Simulation summary

formula	symmetry	case	method	remark	result	experiment
rhombohedral Ba2La2CoTe2O12	R-3	-	r2SCAN	-	unit-cell parameter a 5.713 Å; c-axis lattice parameter 27.73 Å	a = 5.693 Å (295 K, powder X-ray diffraction)
rhombohedral SrLa2RuO6	R-3	F on the O site (FO), on 1 of 24 sublattice sites	HSE06	-	unit-cell parameter a 6.115 Å; c-axis lattice parameter 13.76 Å; average distance from the impurity site to its closest neighbour 2.161 Å; lattice volume change on a per-atom basis 0.749 %	-
orthorhombic CaCr2B6	Immm	Fe on the Cr site (FeCr), on 1 of 6 sublattice sites	PBEsol	-	unit-cell parameter a 3.021 Å; cell parameter along the b axis 6.470 Å; c-axis lattice parameter 8.241 Å; avg. dopant–NN distance (10 neighbors) 2.151 Å; lattice volume change on a per-atom basis -0.629 %	-
orthorhombic Ga2STe2	Imm2	-	r2SCAN	-	unit-cell parameter a 4.137 Å; cell parameter along the b axis 12.02 Å; c-axis lattice parameter 5.871 Å; density 4.856 g/cm³; average nearest-neighbor distance ⟨dNN⟩ 2.395 Å	-
ordered Sn0.5Ge0.5Te	-	freestanding sheet	r2SCAN+rVV10	-	unit-cell parameter a 4.121 Å; average nearest-neighbor distance ⟨dNN⟩ 2.847 Å; out-of-plane distance between the outermost atoms 5.481 Å	-
monoclinic Ag2CO3	-	P = 8 GPa	r2SCAN	-	unit-cell parameter a 2.972 Å; cell parameter along the b axis 9.474 Å; c-axis lattice parameter 4.776 Å; density 6.811 g/cm³; average nearest-neighbor distance ⟨dNN⟩ 1.599 Å; minimum distance from O to its nearest neighbors 1.281 Å	Ag2CO3 (P21/m): a = 4.852, b = 9.553, c = 3.255 Å (diffraction structure refinement, on the paper's own axes); Ag2CO3 (P21/m) at ambient pressure: density 6077 kg/m³ (298 K)
Cu3Au-type ScPt3	-	-	SCAN	-	unit-cell parameter a 3.942 Å	a = 3.958 Å (ordered Cu3Au type)
tetragonal Mg3MnO4	I4/mmm	-	HSE06	not the ground state	unit-cell parameter a 4.271 Å; c-axis lattice parameter 8.553 Å; density 4.083 g/cm³; average nearest-neighbor distance ⟨dNN⟩ 2.109 Å; shortest interatomic contact 2.063 Å	-
trigonal TiMo3S2Se6	P3m1	-	r2SCAN+rVV10	-	unit-cell parameter a 3.310 Å; c-axis lattice parameter 25.67 Å	-
tetragonal Sc2Rh4Cu2B	I4/mmm	-	r2SCAN	-	unit-cell parameter a 5.715 Å; c-axis lattice parameter 7.492 Å; density 8.678 g/cm³; average nearest-neighbor distance ⟨dNN⟩ 2.196 Å	-
Mo2RhCo	Pmmm	+2.4% uniaxial strain along [001]	r2SCAN	-	unit-cell parameter a 2.683 Å; cell parameter along the b axis 3.752 Å; c-axis lattice parameter 5.484 Å; density 10.64 g/cm³; average nearest-neighbor distance ⟨dNN⟩ 2.627 Å; minimum distance from Co to its nearest neighbors 2.645 Å	-
rock-salt BaS	Fm-3m	-	r2SCAN	-	unit-cell parameter a 6.425 Å	a = 6.37 Å (face-centered cubic)
Al7P2As3Sb2	R3m	C substituting for P (site 2 of 2), 1 in 8	r2SCAN	-	unit-cell parameter a 4.031 Å; c-axis lattice parameter 69.99 Å; avg. dopant–NN distance (4 neighbors) 2.060 Å; lattice volume change on a per-atom basis -2.046 %	-
tetragonal Zr2MoRh	P4/mmm	Pb on the Mo site (PbMo), on 1 of 8 sublattice sites	r2SCAN	-	unit-cell parameter a 3.322 Å; c-axis lattice parameter 6.641 Å; avg. dopant–NN distance (8 neighbors) 2.979 Å; lattice volume change on a per-atom basis 1.463 %	-
rhombohedral V7Cr6	R-3m	(0001) in-plane biaxial strain of +1.5%	r2SCAN	-	unit-cell parameter a 4.762 Å; c-axis lattice parameter 25.45 Å; density 6.664 g/cm³; average nearest-neighbor distance ⟨dNN⟩ 2.422 Å; minimum distance from V to its nearest neighbors 2.275 Å; maximum distance from V to its first-shell neighbors 2.991 Å	-
tetragonal Nb4Sn3	I4/mmm	Ga on the Sn site (GaSn) (14-fold site), on 1 of 15 sublattice sites	r2SCAN	-	unit-cell parameter a 3.596 Å; c-axis lattice parameter 21.06 Å; avg. dopant–NN distance (14 neighbors) 3.144 Å; lattice volume change on a per-atom basis -0.849 %	-